Calculated properties

- PtBaSb (P-6m2, no. 187): r2SCAN+rVV10 ΔE_hull 0.0 meV/atom, cohesive energy (E_coh) 4.79 eV per atom, DOS at EF 0.60 per eV per atom, unrenormalized Sommerfeld coefficient γ0 4.26 mJ/(mol K²), density ρ 8.57 g cm⁻³, ΔHf (incl. SOC) -1.042 eV per atom [measured: Sommerfeld coefficient 6.87 mJ/(mol K²) (by heat capacity, on single crystals)]
- Al3CuCoRh(010) surface (Amm2, no. 38), 8.3 Å thick film: PBEsol+DMFT linear specific heat coefficient γ 8.304 mJ/(mol K²)
- Ga2Pt2YCa (P-3m1, no. 164): DFT-r2SCAN ΔE_hull 43 meV/atom, cohesive energy (E_coh) 4.93 eV per atom, DOS at EF 0.55 per eV per atom, unrenormalized Sommerfeld coefficient γ0 7.80 mJ/(mol K²), density ρ 8.84 g cm⁻³, ΔHf (incl. SOC) -1.037 eV per atom
- ZnMnHf2 (P4/mmm, no. 123): DFT-r2SCAN ΔE_hull 96 meV/atom, cohesive energy (E_coh) 4.47 eV per atom, DOS at EF 0.73 per eV per atom, unrenormalized Sommerfeld coefficient γ0 6.88 mJ/(mol K²), density ρ 11.11 g cm⁻³, ΔHf (incl. SOC) -0.117 eV per atom
- TiTe4 (P4/mcc, no. 124): PBEsol+DMFT linear specific heat coefficient γ 3.140 mJ/(mol K²)
- NbAu (Pmmn): r2SCAN, harmonic high-to-low edge ratio of the lowest-lying vibrational band gap at the r2SCAN level (1 if no gap opens) 1, r2SCAN ZPE 24.4 meV/atom, r2SCAN phonon entropy Sph(298 K) 77.4 J/(mol K)
- Zn8MgLa3 (R3m, no. 160): DFT-r2SCAN ΔE_hull 83 meV/atom, cohesive energy (E_coh) 2.39 eV per atom, DOS at EF 0.42 per eV per atom, unrenormalized Sommerfeld coefficient γ0 11.9 mJ/(mol K²), density ρ 6.65 g cm⁻³
- Ag5Br7 (P-1, no. 2): r2SCAN+rVV10 ΔE_hull 16 meV/atom, cohesive energy (E_coh) 2.55 eV per atom, DOS at EF 0.57 per eV per atom, unrenormalized Sommerfeld coefficient γ0 16.0 mJ/(mol K²), density ρ 6.04 g cm⁻³
- NiMg7Si4O16 (P-1, no. 2): r2SCAN+U S_vib at 50 K 8 J/(mol K), S_vib at 100 K 56 J/(mol K), S_vib at 200 K 218 J/(mol K), S_vib at 298 K 381 J/(mol K), S_vib at 600 K 767 J/(mol K), S_vib at 1000 K 1098 J/(mol K)
- Zn2CaO3 (Cmc21, no. 36): r2SCAN, quasi-harmonic to first order, at constant pressure, with the electrons' part, if any constant-pressure heat capacity Cp at 300 K computed with the r2SCAN functional 122.4 J/(mol K)
- Ag3MgCa2 (P63/mmc, no. 194): DFT-r2SCAN ΔE_hull 26 meV/atom, cohesive energy (E_coh) 2.66 eV per atom, DOS at EF 0.59 per eV per atom, unrenormalized Sommerfeld coefficient γ0 8.28 mJ/(mol K²), density ρ 5.20 g cm⁻³
- non-crystalline Ca68Ti20Mg12 (at.%): DFT-r2SCAN (remark: a learned potential made the glass; the alloy has partly unmixed) electronic density of states at the Fermi energy 1.2 per eV per atom, Sommerfeld parameter γ without mass enhancement 3.2 ×10⁻⁴ k_B/K per atom
- AlNdGe2O7 (P21/c, no. 14): DFT-r2SCAN S_vib at 50 K 10 J/(mol K), S_vib at 100 K 44 J/(mol K), S_vib at 200 K 122 J/(mol K), S_vib at 298 K 192 J/(mol K), S_vib at 600 K 349 J/(mol K), S_vib at 1000 K 480 J/(mol K)
- Ge6Te37Se57 glass (at.%): r2SCAN+rVV10 (remark: a learned potential made the glass) vibrational entropy S_vib at 300 K 5.60 k_B per atom, ZPE 21.5 meV/atom
- Ga2CrHf6 (P-62m, no. 189): DFT-r2SCAN ΔE_hull 70 meV/atom, cohesive energy (E_coh) 5.50 eV per atom, DOS at EF 0.65 per eV per atom, unrenormalized Sommerfeld coefficient γ0 13.68 mJ/(mol K²), density ρ 11.84 g cm⁻³, ΔHf (incl. SOC) -0.243 eV per atom
- Fe(SO4)F (C2/c): r2SCAN+U molar heat capacity at constant volume at 50 K 18.2 J/(mol K), molar heat capacity at constant volume at 100 K 50.4 J/(mol K), molar heat capacity at constant volume at 200 K 92.4 J/(mol K), molar heat capacity at constant volume at 298 K 116.9 J/(mol K), molar heat capacity at constant volume at 600 K 151.9 J/(mol K), molar heat capacity at constant volume at 1000 K 165.2 J/(mol K)
- TiCrNa2Se4 (P2/m, no. 10): DFT-r2SCAN ΔE_hull 13 meV/atom, cohesive energy (E_coh) 3.79 eV per atom, DOS at EF 0.28 per eV per atom, unrenormalized Sommerfeld coefficient γ0 5.20 mJ/(mol K²), density ρ 4.53 g cm⁻³
- Ni9ScMg2 (R-3m, no. 166): PBEsol+DMFT linear specific heat coefficient γ 61.91 mJ/(mol K²)
- GaMn5S8 (F-43m, no. 216): DFT-r2SCAN ΔE_hull 32 meV/atom, cohesive energy (E_coh) 3.97 eV per atom, DOS at EF 0.41 per eV per atom, unrenormalized Sommerfeld coefficient γ0 13.6 mJ/(mol K²), density ρ 3.78 g cm⁻³
- Sn2La5 (C2/c, no. 15): DFT-r2SCAN ΔE_hull 51 meV/atom, cohesive energy (E_coh) 4.32 eV per atom, DOS at EF 1.00 per eV per atom, unrenormalized Sommerfeld coefficient γ0 16.52 mJ/(mol K²), density ρ 6.56 g cm⁻³, ΔHf (incl. SOC) -0.585 eV per atom
- chalcopyrite InCuSe2: PET-OMAD-S (machine-learned potential) αV/3 (300 K) 6.850 ppm/°C, heat-capacity-weighted average of the mode Grüneisen parameters at 300 K 0.748, Cp(300 K) 96.12 J/(mol K), entropy at 298.15 K 162.16 J/(mol K) [measured: linear thermal expansion coefficient 6.6 10⁻⁶/K (chalcopyrite, 300 K), standard entropy 158.2 J/(mol K) (298.15 K, adiabatic calorimetry)]
- AlPdIrTi (F-43m, no. 216): DFT-r2SCAN ΔE_hull 37 meV/atom, cohesive energy (E_coh) 5.78 eV per atom, DOS at EF 0.58 per eV per atom, unrenormalized Sommerfeld coefficient γ0 5.52 mJ/(mol K²), density ρ 10.62 g cm⁻³, ΔHf (incl. SOC) -0.895 eV per atom
- perovskite MnCaO3 (Pnma, no. 62): harmonic phonons (r2SCAN, with PBEsol+U's Born charges) high-to-low edge ratio of the lowest-lying vibrational band gap at the r2SCAN level (1 if no gap opens) 1.14, r2SCAN ZPE 68.2 meV/atom, r2SCAN phonon entropy Sph(298 K) 84.5 J/(mol K), harmonic heat capacity at 298 K by r2SCAN 95.0 J/(mol K), harmonic ρc_v(298 K) from r2SCAN 3.08 MJ/(m³·K)
- Nb3TaHf (Cmcm, no. 63): DFT-r2SCAN ΔE_hull 63 meV/atom, cohesive energy (E_coh) 6.66 eV per atom, DOS at EF 1.45 per eV per atom, unrenormalized Sommerfeld coefficient γ0 17.05 mJ/(mol K²), density ρ 11.28 g cm⁻³, ΔHf (incl. SOC) 0.056 eV per atom
- stoichiometric Au5Zn8: DFT-r2SCAN (V_compound − V_elements)/V_elements -0.95 %, formation enthalpy ΔHf -230.6 kJ/mol, E_hull (compound itself excluded from the hull) 22.4 kJ/mol, elastic modulus 144.600 GPa, bulk modulus of elasticity 126.7 GPa, shear modulus 55.2 GPa
- AlCu2Ti (P4/mmm, no. 123), P4/mmm-type order, 33% pairs of dissimilar atoms: PBEsol+DMFT linear specific heat coefficient γ 11.940 mJ/(mol K²)
- PtRh2Pa (P4/mmm, no. 123): DFT-r2SCAN ΔE_hull 0.0 meV/atom, cohesive energy (E_coh) 6.77 eV per atom, DOS at EF 0.80 per eV per atom, unrenormalized Sommerfeld coefficient γ0 7.52 mJ/(mol K²), density ρ 15.65 g cm⁻³, ΔHf (incl. SOC) -1.062 eV per atom
- Lu3GaSe2 (Immm): DFT-r2SCAN ΔE_hull 0.0 meV/atom, cohesive energy (E_coh) 4.97 eV per atom, DOS at EF 0.18 per eV per atom, unrenormalized Sommerfeld coefficient γ0 2.52 mJ/(mol K²), density ρ 9.10 g cm⁻³
- InCe2S5 (Pbam, no. 55): DFT-r2SCAN ΔE_hull 32 meV/atom, cohesive energy (E_coh) 4.89 eV per atom, DOS at EF 0.84 per eV per atom, unrenormalized Sommerfeld coefficient γ0 15.76 mJ/(mol K²), density ρ 5.28 g cm⁻³
- ordered YGa1.5Al0.5 (Cm, no. 8): DFT-r2SCAN ΔE_hull 49 meV/atom, cohesive energy (E_coh) 4.07 eV per atom, DOS at EF 0.50 per eV per atom, unrenormalized Sommerfeld coefficient γ0 3.54 mJ/(mol K²), density ρ 5.64 g cm⁻³
- Ti4VGa3 (I4/mcm): DFT-r2SCAN ΔE_hull 0.0 meV/atom, cohesive energy (E_coh) 4.48 eV per atom, DOS at EF 0.44 per eV per atom, unrenormalized Sommerfeld coefficient γ0 8.32 mJ/(mol K²), density ρ 5.93 g cm⁻³
- ZnMg5O6 (C2/m, no. 12): DFT-r2SCAN molar heat capacity at constant volume at 50 K 10 J/(mol K), molar heat capacity at constant volume at 100 K 59 J/(mol K), molar heat capacity at constant volume at 200 K 169 J/(mol K), molar heat capacity at constant volume at 298 K 226 J/(mol K), molar heat capacity at constant volume at 600 K 277 J/(mol K), molar heat capacity at constant volume at 1000 K 292 J/(mol K)